Computed values

Ga₂BeThB (space group I4mm) (element: B) was studied in PET-MAD, harmonic, at constant volume, on a structure that the potential relaxed and DFT didn't, where its harmonic heat capacity at 298 K by a learned potential equals 109.0 J/(mol K).
AlB2-type yttrium diboride (YB2) was studied in PBEsol, where its lowest optical phonon frequency at Γ (imaginary shown as negative) equals 356.8 cm-1, its mean linear expansion coefficient α at 300 K equals 5.924 ppm/K, its in-plane (⊥ c) coefficient of linear thermal expansion at 300 K equals 5.182 ppm/K, its linear expansion coefficient α$_{∥c}$ at 300 K equals 7.408 ppm/K, its mode-averaged Grüneisen parameter at T = 300 K equals 1.207 and its constant-pressure heat capacity at 300 K equals 54.78 J/(mol K). In experiments on it, the linear thermal expansion coefficient is 9.4 10⁻⁶/K (in the basal plane, 300 to 900 K) and the linear thermal expansion coefficient is 8.5 10⁻⁶/K (AlB2 type, along c, 293 to 873 K).
cadmium oxide (CdO) (space group Fm$\bar{3}$m, no. 225) was studied in PBEsol, where its mean linear expansion coefficient α at 300 K equals 12.81 ppm/K, its mode-averaged Grüneisen parameter at T = 300 K equals 1.972, its constant-pressure heat capacity at 300 K equals 45.74 J/(mol K) and its entropy (298.15 K) equals 57.02 J/(mol K). In the lab, it shows a linear thermal expansion coefficient of 13.2 10⁻⁶/K (293 K), a heat capacity of 43.43 J/(mol K) (B1, 298 K) and a standard entropy of 54.8 J/(mol K) (monteponite, 298.15 K).
Within PBEsol, harmonic, at constant volume, TlCuBe2Te4 (space group I-4) is found to have a PBEsol harmonic phonon heat capacity C$_V$ at 298 K of 180.8 J/(mol K).
Within PBEsol, harmonic, SrCa5P4 (space group P-3m1) (element: Sr) is found to have an ω$_{upper}$/ω$_{lower}$ for the first phonon band gap (PBEsol, 1 if none) of 1, a ZPE (PBEsol) of 33.4 meV/atom, a vibrational entropy at 298 K (PBEsol) of 320 J/(mol K), an average Sr vibrational frequency (PBEsol) of 98 cm-1, an average force constant of the Sr atoms from DFT-PBEsol of 57 N/m and a Sr RMS thermal displacement per Cartesian direction at 0 K from PBEsol of 0.0472 Å.
LiI (space group P63mc) was studied in PBEsol, where its entropy (298.15 K) equals 82.70 J/(mol K). Measurements on LiI (Fm-3m) find a standard entropy of 86.8 J/(mol K) (298.15 K, evaluated compilation).
Within r2SCAN, harmonic, at constant volume, Ac8(AsO3)7(AsO4) (space group P1) is found to have a r2SCAN harmonic phonon heat capacity at 298 K of 816 J/(mol K).
AlB2-type TiB2 (space group P6/mmm) was studied in PBE, where its mean linear expansion coefficient α at 300 K equals 4.942 ppm/K, its mode-averaged Grüneisen parameter at T = 300 K equals 1.308, its constant-pressure heat capacity at 300 K equals 44.52 J/(mol K) and its entropy (298.15 K) equals 27.939 J/(mol K). Measurements on it find a linear thermal expansion coefficient of 8.1 10⁻⁶/K (commercial ceramic), a heat capacity of 10.57 cal/(mol K) (293 K) and a standard entropy of 6.808 cal/(mol K) (298 K).
Mg2PdPt (space group I4/mmm) was studied in PBEsol, harmonic, at constant volume, where its PBEsol harmonic phonon heat capacity C$_V$ at 298 K equals 92.0 J/(mol K).
Within a learned potential, harmonic, on a structure that the potential relaxed and DFT didn't, Bi$_2$MnO$_6$ (space group P312, no. 149) is found to have a first phononic band gap edge ratio from a machine-learned interatomic potential (upper/lower, 1 when there is no gap) of 1.18, a MLIP zero-point energy E$_{ZPE}$ of 62.7 meV/atom and a vibrational entropy at 298 K from a machine-learning potential of 195.3 J/(mol K).
MoCoMg₂O₆ (space group R3) was studied in a learned potential, quasi-harmonic to first order, at constant pressure, on a structure that the potential relaxed and DFT didn't, where its molar heat capacity C$_p$ at 300 K using a machine-learning force field equals 190 J/(mol K).
Within PET-OMAD-S (machine-learned potential), γ-TiAl (space group P4/mmm) (at 4 GPa) is found to have a lowest optical phonon frequency at Γ (imaginary shown as negative) of 281.9 cm-1, a mean linear expansion coefficient α at 300 K of 9.969 ppm/K, a mode-averaged Grüneisen parameter at T = 300 K of 1.548, a constant-pressure heat capacity at 300 K of 44.64 J/(mol K) and an entropy (298.15 K) of 46.00 J/(mol K). In the lab, TiAl (δ) at ambient pressure shows a standard entropy of 52.3 J/(mol K) (298 K). In the lab, TiAl (γ, P4/mmm) at ambient pressure shows a linear thermal expansion coefficient of 11 10⁻⁶/K (polycrystal, 300 K).
Within PBE, w-boron nitride (BN) (space group P6$_3$mc, no. 186) is found to have a lowest optical phonon frequency at Γ (imaginary shown as negative) of 471.8 cm-1, a mean linear expansion coefficient α at 300 K of 1.774 ppm/K, an in-plane (⊥ c) coefficient of linear thermal expansion at 300 K of 1.751 ppm/K, a linear expansion coefficient α$_{∥c}$ at 300 K of 1.822 ppm/K, a mode-averaged Grüneisen parameter at T = 300 K of 0.861 and a constant-pressure heat capacity at 300 K of 16.658 J/(mol K). As measured, it has a linear thermal expansion coefficient of 2.7 10⁻⁶/K (wurtzite, 296 K), a linear thermal expansion coefficient of 2.3 10⁻⁶/K (wurtzite, in the basal plane, 300 K), a linear thermal expansion coefficient of 2.6 10⁻⁶/K (wurtzite, along c, 300 K) and a heat capacity of 16.63 J/(mol K) (wurtzite, 298 K).
Zr$_5$ZnSb$_3$ (space group P6$_3$/mcm, no. 193) was studied in PBEsol, quasi-harmonic to first order, at constant pressure, with the electrons' part, if any, where its isobaric heat capacity C$_p$ at 300 K (PBEsol) equals 219.6 J/(mol K).
Within PET-OMAD-S (machine-learned potential), Na2HgO2 (space group I4/mmm) is found to have an entropy (298.15 K) of 147.85 J/(mol K).
Within PBEsol, LaAgPb$_2$ (space group P4/nmm, no. 129) is found to have a lowest optical phonon frequency at Γ (imaginary shown as negative) of 31.89 cm-1, a mean linear expansion coefficient α at 300 K of 19.11 ppm/K, a mode-averaged Grüneisen parameter at T = 300 K of 2.165, a constant-pressure heat capacity at 300 K of 103.72 J/(mol K) and an entropy (298.15 K) of 211.20 J/(mol K).